DFT results

* Ba2Ca3Si2N6 (space group C2/m): r2SCAN+U ΔSCF, scaled to measurement est. first 4f-to-5d transition energy of Ce(III) in absorption 1.64 eV
* Y(SeO3)F (space group P2_1/c): r2SCAN+U ΔSCF, scaled to measurement est. first 4f-to-5d transition energy of Ce(III) in absorption 3.89 eV
* Li4BaSrCaSi2N6 (space group C2): PBEsol ΔSCF, scaled to measurement est. first 4f-to-5d transition energy of Ce(III) in absorption 2.34 eV